Computed values

At the HSE06 level, BaCaS2 [R-3m] (+0.8% biaxial strain in the (0001) plane) shows a calculated bandgap of 3.06 eV. According to HISS, CaZnSi [P-6m2] has a calculated bandgap of 0.00 eV. According to HSE06, RbTlAl2Br8 [R-3] has a calculated bandgap of 5.04 eV. At the HSE06 level, FeCrO3 [R-3] shows a calculated bandgap of 2.75 eV. Experimentally, FeCrO3 (alloy, R-3c) has a band gap of 1.67 eV (diffuse reflectance at room temperature). At the r2SCAN+rVV10 level, rhenium hexachloride [#148] shows a calculated bandgap of 0.00 eV. According to r²SCAN, NbTi$_{3}$C$_{4}$ [#221] has a calculated bandgap of 0.00 eV. According to HSE06, TaCo$_{2}$Te$_{3}$ [#11] has a calculated bandgap of 0.00 eV. According to HSE06, BiPbRbO$_{3}$ [#11] has a calculated bandgap of 2.43 eV. At the HSE06 level, Cs$_{3}$AgP$_{2}$O$_{8}$ [#12] shows a calculated bandgap of 1.89 eV. At the LDA level, the (001) facet of Ga$_{2}$Ru [#70] (10.8 Å film) shows a calculated bandgap of 0.00 eV. Measurements on bulk Ga2Ru (Fddd) find a band gap of 0.36 eV (polycrystal, 95% dense, Arrhenius fit of resistivity above 500 K). At the HSE06 level, aluminum arsenate [#65] shows a calculated bandgap of 3.56 eV. According to r2SCAN+rVV10, RbZr2Se6 [Immm] has a calculated bandgap of 0.00 eV. According to HISS, ordered Bi$_{2}$Te$_{2}$Se$_{0.5}$S$_{0.5}$ [#10] has a calculated bandgap of 0.89 eV. At the HSE06 level, TaHf$_{3}$N$_{2}$ [#63] shows a calculated bandgap of 0.00 eV. At the SOGGA11 level, ordered GaP$_{0.5}$Sb$_{0.5}$ [#12] shows a calculated bandgap of 0.00 eV. According to r2SCAN+rVV10, CdRbGeAs$_{2}$ [#2] has a calculated bandgap of 1.04 eV. At the WC level, Heusler ScCu2In [Fm-3m] (-2% biaxial strain in the (001) plane) shows a calculated bandgap of 0.00 eV. According to rVV10, C$_{12}$H$_{16}$NiO$_{2}$Se$_{8}$ [#2] has a calculated bandgap of 0.25 eV. At the r2SCAN+rVV10 level, PtIrCe$_{2}$Si$_{2}$ [#44] (1 + 1 superlattice) shows a calculated bandgap of 0.00 eV. At the HSE06 level, BiGaMg$_{2}$O$_{6}$ [#146] (-4.5% biaxial strain in the (10-10) plane, other dimensions held) shows a calculated bandgap of 3.38 eV. At the HSE06 level, hexagonal tungsten carbide [#187] (+1.6% uniaxial strain along [0001]) shows a calculated bandgap of 0.00 eV. Measurements on unstrained WC (P-6m2) find a band gap of 0 eV (a metal, no gap). According to HSE06, Co$_{4}$WTa [#164] has a calculated bandgap of 0.00 eV. According to G0W0 with spin-orbit coupling, ZnGa2GeP4 [P-42m] has a calculated bandgap of 1.19 eV. According to HSE06, Sn$_{4}$C$_{2}$O$_{12}$P$_{2}$ [#14] has a calculated bandgap of 3.29 eV. According to HSE06, Mg6TiO8 [Fm-3m] has a calculated bandgap of 5.47 eV. At the r2SCAN50 level, ordered AuAlS$_{0.5}$Se$_{1.5}$ [#5] shows a calculated bandgap of 5.04 eV. According to evGW@r2SCAN, B$_{3}$PAsSb [#156] (at 4 GPa) has a calculated bandgap of 1.12 eV. At the HSE06 level, 6H-A phase of NiBa$_{3}$Sb$_{2}$O$_{9}$ shows a calculated bandgap of 4.38 eV. At the r²SCAN level, potassium yttrium polyphosphate [#4] shows a calculated bandgap of 6.25 eV. According to r2SCAN+U+rVV10, TiAl$_{2}$Cl$_{8}$ [#15] has a calculated bandgap of 2.39 eV. According to HSEsol, YLiBr$_{4}$ [#10] (+1% uniaxial strain along [010]) has a calculated bandgap of 4.26 eV. At the mTASK level, AgYSe$_{2}$ [#164] shows a calculated bandgap of 2.04 eV.